Simulation summary

Q: What does r2SCAN give for L12 Pb3La in #221?
A: The mean linear thermal expansion coefficient at 300 K is 19.24 10⁻⁶/K, the mean Grüneisen parameter at 300 K is 2.198, the heat capacity at constant pressure at 300 K is 104.32 J/(mol K) and the entropy at 298.15 K is 222.12 J/(mol K).
When it is measured, the linear thermal expansion coefficient is 17.7 10⁻⁶/K (298 K, thermal expansion measured between 77 and 900 K).

Q: What does r2SCAN+rVV10 give for IO2F in P212121?
A: The vibrational entropy (50 K) is 10.0 J/(mol K), the vibrational entropy (100 K) is 30.0 J/(mol K), the vibrational entropy (200 K) is 67.2 J/(mol K), the vibrational entropy (298 K) is 96.0 J/(mol K), the vibrational entropy (600 K) is 156.8 J/(mol K) and the vibrational entropy (1000 K) is 205.6 J/(mol K).

Task: estimate the r2SCAN result for tetragonal InCu3S4 in #121.
Answer: energy above hull 3 meV/atom, cohesive energy 3.71 eV/atom, states at Fermi level 0.73 per eV per atom, unenhanced Sommerfeld coefficient 13.84 mJ/(mol K²) and density 4.70 g/cm³

Task: estimate the r2SCAN result for cubic Bi12SiO20 in #197.
Answer: vibrational entropy (50 K) 135 J/(mol K), vibrational entropy (100 K) 333 J/(mol K), vibrational entropy (200 K) 657 J/(mol K), vibrational entropy (298 K) 908 J/(mol K), vibrational entropy (600 K) 1419 J/(mol K) and vibrational entropy (1000 K) 1825 J/(mol K)

Task: estimate the r2SCAN+rVV10 result for Pb2PdCl6 in P21/c.
Answer: vibrational entropy (50 K) 69.3 J/(mol K), vibrational entropy (100 K) 158.4 J/(mol K), vibrational entropy (200 K) 285.3 J/(mol K), vibrational entropy (298 K) 368.1 J/(mol K), vibrational entropy (600 K) 521.1 J/(mol K) and vibrational entropy (1000 K) 634.5 J/(mol K)

Task: estimate the PBEsol+DMFT result for TiAg2Al in P4/mmm.
Answer: electronic heat capacity coefficient γ 12.796 mJ/(mol K²)

Task: estimate the PBEsol result for alpha-quartz SiO2.
Answer: lowest optical phonon at the zone centre (negative if imaginary) 121.5 cm⁻¹, mean linear thermal expansion coefficient at 300 K 14.08 10⁻⁶/K, thermal expansion coefficient across the c axis at 300 K 15.45 10⁻⁶/K, thermal expansion coefficient along the c axis at 300 K 11.35 10⁻⁶/K, mean Grüneisen parameter at 300 K 0.669 and heat capacity at constant pressure at 300 K 45.60 J/(mol K)
Measurements on it find a linear thermal expansion coefficient of 13 10⁻⁶/K (quartz, 293 K), a linear thermal expansion coefficient of 14 10⁻⁶/K (quartz, in the basal plane, 273 to 373 K), a linear thermal expansion coefficient of 14 10⁻⁶/K (low quartz, along c, 273 to 833 K), a Grüneisen parameter of 0.667 (α-quartz, 293 K, from measured expansion, bulk modulus and heat capacity) and a heat capacity of 44.4 J/(mol K) (quartz, 300 K, constant stress).

Q: What does r2SCAN give for orthorhombic Zr4BS3 in #65?
A: The energy above hull is 70 meV/atom, the cohesive energy is 6.28 eV/atom, the states at Fermi level is 0.38 per eV per atom, the unenhanced Sommerfeld coefficient is 7.20 mJ/(mol K²) and the density is 5.61 g/cm³.

Task: estimate the r2SCAN result for tetragonal Sn2AuPdBa in #129.
Answer: energy above hull 0.0 meV/atom, cohesive energy 3.92 eV/atom, states at Fermi level 0.49 per eV per atom, unenhanced Sommerfeld coefficient 5.85 mJ/(mol K²), density 8.83 g/cm³ and formation energy with spin-orbit coupling -0.704 eV/atom

Task: estimate the r2SCAN result for MgNiZn11 in C2/m.
Answer: energy above hull 50 meV/atom, cohesive energy 1.81 eV/atom, states at Fermi level 0.32 per eV per atom, unenhanced Sommerfeld coefficient 9.8 mJ/(mol K²) and density 7.09 g/cm³

Task: estimate the r2SCAN result for NiAl3 co-doped with Cu (4 of 8 Ni sites) and Bi (10 of 24 Al sites) (remark: it fails the test of stability).
Answer: volume change on forming from the elements 1.48 %, heat of formation -0.0310 eV/atom and energy above competing phases 0.2331 eV/atom

Q: What does PBEsol+DMFT give for monoclinic CoMnAs4 in #10?
A: The electronic heat capacity coefficient γ is 20.796 mJ/(mol K²).

Q: What does r2SCAN give for hexagonal AlGaZr in #187?
A: The energy above hull is 104 meV/atom, the cohesive energy is 4.58 eV/atom, the states at Fermi level is 0.21 per eV per atom, the unenhanced Sommerfeld coefficient is 1.50 mJ/(mol K²) and the density is 5.81 g/cm³.

Q: What does r2SCAN give for AgCuAs2O6 in C2/c?
A: The isochoric heat capacity (50 K) is 59 J/(mol K), the isochoric heat capacity (100 K) is 107 J/(mol K), the isochoric heat capacity (200 K) is 162 J/(mol K), the isochoric heat capacity (298 K) is 193 J/(mol K), the isochoric heat capacity (600 K) is 230 J/(mol K) and the isochoric heat capacity (1000 K) is 242 J/(mol K).

Task: estimate the r2SCAN+DMFT at 600 K with a fixed double counting result for cubic CuNiVMg3 in #216 (double counting: fixed, bands: r2scan, kelvin: 600).
Answer: magnetic ions' share of the states at the poorer edge of the gap by DMFT, taken as 0 if there is no gap or a wide band sets it 0.00 % and electronic heat capacity coefficient by DMFT 19.8 mJ/(mol K²)

Q: What does PBEsol+DMFT give for the (001) surface plane of orthorhombic AlNi4 in #74 (film thickness 11.9 Å)?
A: The electronic heat capacity coefficient γ is 37.440 mJ/(mol K²).

Q: What does r2SCAN give for YSc6Mg in P-6m2?
A: The energy above hull is 88 meV/atom, the cohesive energy is 3.69 eV/atom, the states at Fermi level is 0.88 per eV per atom, the unenhanced Sommerfeld coefficient is 16.56 mJ/(mol K²) and the density is 3.08 g/cm³.

Q: What does r2SCAN give for monoclinic Co3LaP2 in #12?
A: The energy above hull is 88 meV/atom, the cohesive energy is 4.90 eV/atom, the states at Fermi level is 0.44 per eV per atom, the unenhanced Sommerfeld coefficient is 6.30 mJ/(mol K²) and the density is 7.24 g/cm³.

Q: What does r2SCAN give for monoclinic MoCuO3F2 in #11?
A: The vibrational entropy (50 K) is 13.3 J/(mol K), the vibrational entropy (100 K) is 42.0 J/(mol K), the vibrational entropy (200 K) is 102.2 J/(mol K), the vibrational entropy (298 K) is 151.2 J/(mol K), the vibrational entropy (600 K) is 256.2 J/(mol K) and the vibrational entropy (1000 K) is 340.9 J/(mol K).

Q: What does r2SCAN+U+rVV10 give for monoclinic MnAg3Cl7 in #8?
A: The energy above hull is 91 meV/atom, the states at Fermi level is 0.43 per eV per atom, the unenhanced Sommerfeld coefficient is 11.2 mJ/(mol K²) and the density is 3.90 g/cm³.

Task: estimate the r2SCAN result for cubic AlRhFeZr in #216.
Answer: isochoric heat capacity (50 K) 13.6 J/(mol K), isochoric heat capacity (100 K) 49.2 J/(mol K), isochoric heat capacity (200 K) 81.6 J/(mol K), isochoric heat capacity (298 K) 90.8 J/(mol K), isochoric heat capacity (600 K) 97.6 J/(mol K) and isochoric heat capacity (1000 K) 98.8 J/(mol K)

Q: What does r2SCAN give for monoclinic Ga7Pd4La3 in #12?
A: The energy above hull is 61 meV/atom, the cohesive energy is 4.23 eV/atom, the states at Fermi level is 0.45 per eV per atom, the unenhanced Sommerfeld coefficient is 15.0 mJ/(mol K²) and the density is 8.02 g/cm³.

Task: estimate the r2SCAN+rVV10 result for Bi4InS7 in Cm.
Answer: energy above hull 76 meV/atom, cohesive energy 3.30 eV/atom, states at Fermi level 0.38 per eV per atom, unenhanced Sommerfeld coefficient 10.9 mJ/(mol K²), density 6.58 g/cm³ and formation energy with spin-orbit coupling -0.362 eV/atom

Task: estimate the r2SCAN+rVV10 result for monoclinic NbFeKTe3 in #11.
Answer: energy above hull 15 meV/atom, cohesive energy 3.97 eV/atom, states at Fermi level 0.07 per eV per atom, unenhanced Sommerfeld coefficient 1.02 mJ/(mol K²), density 5.72 g/cm³ and formation energy with spin-orbit coupling -0.613 eV/atom